Simulation summary

According to DD-RSH-CAM with spin-orbit coupling, CdGeTeO6 (P312, No. 149) has a computed DD-RSH-CAM minimum direct gap minus fundamental gap of 0.48 eV.
At the QSGW with the vertex level, CuP2 (P2_1/c, No. 14) shows a vertex-corrected QSGW band gap of 1.43 eV and a minimum direct band gap from QSGW with vertex corrections of 1.46 eV. When CuP2 (P21/c) is measured, the band gap is 1.51 eV (optical absorption edge at room temperature).
According to r2SCAN meta-GGA, Cu3Sn4 (C2/m) has a bare intraband plasma frequency ħω_p of 7.00 eV, an unscreened plasma energy (minimum over polarisation directions) of 6.56 eV, a lowest volume plasmon energy Ep of 13.86 eV, a −ε1/ε2 at 633 nm of 1.0, an αs (opaque sample) of 21 % and a light transmittance τv of a 10 nm layer of 16 %.
According to r2SCAN+U, a substitutionally disordered alloy of Co0.75Mg0.25CrO4 (Cmcm, No. 63) has an E_f of -1.74 eV per atom.
At the DFT (PBEsol) level, a neutral Mo-on-Hf antisite in ScHfMo4 (F-43m, No. 216) (supercell size: 24 atoms) shows an electronic DOS in a window of about ±0.4 eV centered on the Fermi energy of 0.700 states/eV per atom.
According to DFT (PBEsol), BaSrPF (P4/nmm, No. 129) (remark: without LO-TO splitting) has an ω_max(Γ) of 240 cm-1.
At the r2SCAN shifted to the HSE06 gap level, Y3Ag4MnS8 (C2/m, No. 12) shows a RI (long-wavelength limit) of 2.98, a high-frequency dielectric constant of 8.87, a real part of the complex refractive index at 589 nm of 2.66, a Δn(λ → ∞) of 0.379, a birefringence at 589 nm of 0.566 and a direct-transition absorption onset at α = 1 × 10⁴ cm⁻¹ of 0.90 eV.
At the DFT (PBEsol) level, PtAu2Al (I4/mcm, No. 140) shows an E_f of -0.39 eV per atom.